Simulation summary

Compound  Space group  System  lab value  Theory  Remark  Result
rhombohedral AlTlSiO4  R3c  temperature: 300  -  r2SCAN meta-GGA  -  κ_L along c at room temperature (r2SCAN-BTE) 1.90 W/mK
CsVCl3  P63/mmc  -  -  r2SCAN+U+rVV10  -  m_e* (DOS) 4.7 m_0; conduction-band effective DOS at room temperature 2.5e+20 cm^-3; energy offset of the next same-spin conduction band 0.00 eV; effective mass of holes 14 m_0; valence-band density-of-states effective mass 16 m_0; hole effective density of states (Nv) at room temperature 1.5e+21 cm^-3
monoclinic Be2Cs2Br5Cl  Cm  -  -  MS2  -  orientationally averaged effective hole mass (harmonic average) 1.938 m_0
tetragonal Cu5Pt4(100)  I4/mmm  11.8 Å slab  -  MEAM (force field)  -  surface energy per unit area 1.7 J/m^2
tetragonal Pd4Fe  P4/mmm  -  -  r2SCAN meta-GGA  -  incompressibility 185 GPa
orthorhombic zirconium nitride chloride (ZrNCl)  Pmmn  -  -  HSE06 hybrid DFT  -  computed bandgap in the monolayer limit 2.93 eV
orthorhombic Ru3MoP2  Pmc21  -  -  r2SCAN meta-GGA  -  unscreened Drude ħω_p 1.84 eV; smallest principal Drude plasma energy ħω_p 1.35 eV; solar absorptivity of the opaque material 41 %; visible transmittance T_vis at a film thickness of 10 nm 13 %; width of the hyperbolic frequency range 0.00 eV; interband ε_2 averaged over 800–2500 nm 38
YPtGeSi  Cmcm  -  -  r2SCAN meta-GGA  -  N(E_F) including spin-orbit coupling 0.26 per eV per atom
hexagonal GaScO3  P63cm  -  -  HSE06, of the electrons alone, at long wavelengths  -  birefringence δ 0.016; n 1.969
cubic barium hexaboride (BaB6)  Pm-3m  (100) surface plane, B termination above 4 B  work function = 3.4 eV ((100) face, 300 K, field-emission retarding potential)  r2SCAN meta-GGA  -  electron work function 4.4 eV
monoclinic PtVGe  P21/m  (100)-plane biaxial strain: +3%  -  PET-OMat-S (machine-learned potential)  without LO-TO splitting  highest phonon wavenumber at q = 0 (without LO–TO splitting) 270 1/cm
monoclinic Ga2Cu2TeS3  C2  H_i  -  HSE06 hybrid DFT  -  (+/-) defect level above the top of the valence band 0.97 eV; (+/-) defect level below the bottom of the conduction band 0.80 eV
monoclinic C5H4AgN5O4  P21/c  -  -  r2SCAN+rVV10  -  Bader partial charge averaged over Ag sites 0.67 e; Bader partial charge averaged over C sites 0.90 e; Bader partial charge averaged over O sites -0.74 e; Bader partial charge averaged over N sites -0.68 e; Bader partial charge averaged over H sites 0.29 e
rhombohedral GaSc3O6  R-3  Sc_Ga, 3b lattice site, (x, y, z) = (0, 0, 0.5), growth limit where this defect forms most easily  -  r2SCAN with HSE06 band edges  further charges may be stable  formation energy E_f of the defect with charge 0 for a Fermi level at the top of the valence band 0.04 eV
trigonal La2GeI2  P-3m1  2D form, N = 2 layers  -  HSE06+D3(BJ)  -  computed direct band gap 0.784 eV; orientationally averaged effective hole mass (harmonic average) 0.618 m_0
hexagonal In3CuSc5  P63/mcm  -  -  r2SCAN meta-GGA  -  400–700 nm absorption cross section per volume of a sphere in water in the small-particle limit 24 μm²/μm³; 700–1350 nm absorption cross section per volume of a sphere in water in the small-particle limit 6.4 μm²/μm³
monoclinic CrMnS4  P2/m  -  -  r2SCAN+rVV10  -  computed bandgap 0.0 eV
Ag8CrSn3Te4S8  Fmm2  -  -  r2SCAN+rVV10  -  V/N 26 Å3/atom
smithite (AgAsS2)  C2/c  -  band gap = 1.95 eV (powder, diffuse reflectance absorption edge)  r2SCAN with spin–orbit coupling  -  E_g (r2SCAN+SOC) 1.81 eV
tetragonal Ir2SrGe2  I4/mmm  hole-type charge carriers  -  r2SCAN with spin–orbit coupling  The undoped crystal's own electrons and holes change the coefficient by 10 μV/K or more up to 10²¹ per cm³ at 300 K, up to 10²¹ at 600 K and up to 10²¹ at 900 K, and the second set's often at heavier doping and lower temperature too. Those values, of which some even have their sign reversed, hang on the overlap, and on giving electrons and holes the same relaxation time. HSE06 gives these bands no gap  S (600 K, doping 1e+18 cm⁻³) -1 μV/K; S (600 K, doping 1e+19 cm⁻³) -1 μV/K; S (600 K, doping 1e+20 cm⁻³) -1 μV/K; S (600 K, doping 1e+21 cm⁻³) -1 μV/K
orthorhombic Sn2IF3  Cmcm  conduction electrons  -  r2SCAN with spin–orbit coupling  -  S (900 K, doping 1e+18 cm⁻³) -728 μV/K; S (900 K, doping 1e+19 cm⁻³) -530 μV/K; S (900 K, doping 1e+20 cm⁻³) -334 μV/K; S (900 K, doping 1e+21 cm⁻³) -150 μV/K
orthorhombic MoScB2  Pmc21  -  -  r2SCAN meta-GGA  -  Sc-3d N(E_F) per eV per Sc atom 0.38; Mo-4d N(E_F) per eV per Mo atom 0.79; B-2p N(E_F) per eV per B atom 0.089
orthorhombic C11H10Cl2N4OZn  Fdd2  -  -  r2SCAN+rVV10 and r2SCAN  signs depend on the cell's orientation  piezoelectric matrix element e15 (stress-charge form) 0.10 C/m²; piezoelectric matrix element e24 (stress-charge form) 0.06 C/m²; piezoelectric matrix element e31 (stress-charge form) 0.00 C/m²; piezoelectric matrix element e32 (stress-charge form) 0.09 C/m²; piezoelectric matrix element e33 (stress-charge form) 0.12 C/m²
tetragonal MoTiNiO6  P42nm  -  -  HSE06 hybrid DFT  -  computed bandgap 2.6 eV
rhombohedral AlPd2La  R-3m  -  -  HSE12s  -  min. optical phonon freq. at Γ (imag. as negative) 88.70 1/cm
ThVO3N  C2/m  -  -  HSE06 hybrid DFT  -  net magnetization 0.0 μB per atom
tetragonal TiScAs  P4/nmm  -  -  r2SCAN meta-GGA  -  computed bandgap 0.0 eV
orthorhombic Sr2PO3N  Pnma  N_i, defect formation energy minimized over growth conditions  -  r2SCAN with HSE06 band edges  -  defect formation energy with E_F halfway between the VBM and CBM 3.92 eV
orthorhombic Ir2Mg2Si  Immm  -  -  r2SCAN meta-GGA  -  ε_2 at 3 eV excluding the intraband (Drude) term 8.3; ε_2 at 5 eV excluding the intraband (Drude) term 8.6
monoclinic MoTiS3  P21/m  -  -  r2SCAN meta-GGA  -  size of the Mo NMR quadrupolar coupling C_Q 4.70 MHz; position of the highest-frequency peak in the molybdenum NQR spectrum 1.40 MHz
orthorhombic Ni5Mn3  Cmmm  uniaxial strain ∥ [010]: -2%  -  r2SCAN meta-GGA  -  electronic DOS in a window of about ±0.2 eV centered on the Fermi energy 0.454 states/eV per atom; spin polarisation in the vicinity of the Fermi level -27.19 %; maximum site-projected spin moment 3.624 Bohr magnetons
hexagonal Bi2Ge3O9  P63/m  -  -  r2SCAN meta-GGA  -  isotropic modulus of rigidity 34.5 GPa; Young's modulus of a randomly oriented polycrystal 83.6 GPa; aggregate Poisson's ratio 0.211; C11 108 GPa; C12 14.5 GPa; C13 29.1 GPa